Values from experiment

Experiment gives Si (bc8, Ia-3, 16 atoms per cell) a volume of the unit cell of 292.2 Å³.

Experiment gives LiSn (β, I41/amd, 24 atoms per cell) a volume of the unit cell of 491 Å³.

Experiment gives MgFe2O4 (P4122, 28 atoms per cell, diffraction) a volume of the unit cell of 279.5 Å³.

Experiment gives GaSb (F-43m, 8 atoms per cell, 300 K) a volume of the unit cell of 227 Å³.

Experiment gives HoMn2 (C15 cubic Laves, Fd-3m, Z = 8, neutron profile refinement) a volume of the unit cell of 424.9 Å³.

Experiments find that SrRuO3 (orthorhombic perovskite, Pnma, 20 atoms per cell, Pnma setting, powder XRD) has a volume of the unit cell of 242 Å³.

Experiment gives Mg3Nd (β1, fcc, Fm-3m, 16 atoms per cell, precipitate in Mg alloy) a volume of the unit cell of 405.2 Å³.

Experiments find that AcCl3 (hexagonal, P63/m, 8 atoms per cell) has a volume of the unit cell of 230.5 Å³.

Experiment gives ScH2 (fluorite, Fm-3m, Z = 4) a volume of the unit cell of 109.2 Å³.

Experiments find that TiAs (B8_1, P63/mmc, Z = 2, high temperature phase) has a volume of the unit cell of 70.29 Å³.

Experiment gives YbCoC2 (orthorhombic CeNiC2-type, Amm2, 8 atoms per cell, 300 K, Amm2 setting, X-ray powder diffraction) a volume of the unit cell of 92.73 Å³.

Experiment gives La3In (Pm-3m, Z = 1, diffraction) a volume of the unit cell of 131.5 Å³.

Experiments find that NH4ReO4 (H0_4 type, I41/a, Z = 4) has a volume of the unit cell of 448.4 Å³.

Experiment gives Gd2Rh3Al9 (Cmcm, Z = 4, single crystal, 293 K, single-crystal X-ray diffraction) a volume of the unit cell of 949.3 Å³.

Experiments find that U2AgGe2O12 (Ama2, Z = 4, 273 K, diffraction) has a volume of the unit cell of 1076 Å³.

Experiment gives C60 (rhombohedral 2D polymer, R-3m, hexagonal axes, 180 atoms per cell, single crystal, polymerized at 5 GPa, 500 C, single-crystal X-ray diffraction) a volume of the unit cell of 1791 Å³.

Experiment gives Na3Li3Al2F12 (Ia-3d, Z = 8, diffraction) a volume of the unit cell of 1772 Å³.

Experiment gives Mn2O3 (Ia-3, Z = 16, diffraction) a volume of the unit cell of 833.2 Å³.

Experiments find that FeRhO3 (ilmenite, R-3, hexagonal axes, Z = 6) has a volume of the unit cell of 308.7 Å³.

Experiments find that Hf2Se (anti-2Ha-NbS2 type, P63/mmc, 6 atoms per cell) has a volume of the unit cell of 126.3 Å³.

Experiment gives BaHBr (P4/nmm, 6 atoms per cell, diffraction) a volume of the unit cell of 151.8 Å³.

Experiments find that CF3I (Cmce, Z = 8, 130 K, high-resolution neutron powder diffraction) has a volume of the unit cell of 851.7 Å³.

Experiment gives Ni2MnGa (L2_1 Heusler, Fm-3m, Z = 4, approximate, above martensitic transformation temperature, neutron diffraction) a volume of the unit cell of 197.1 Å³.

Experiments find that K3TiO4F3 (Cmc21, Z = 4, diffraction) has a volume of the unit cell of 685.6 Å³.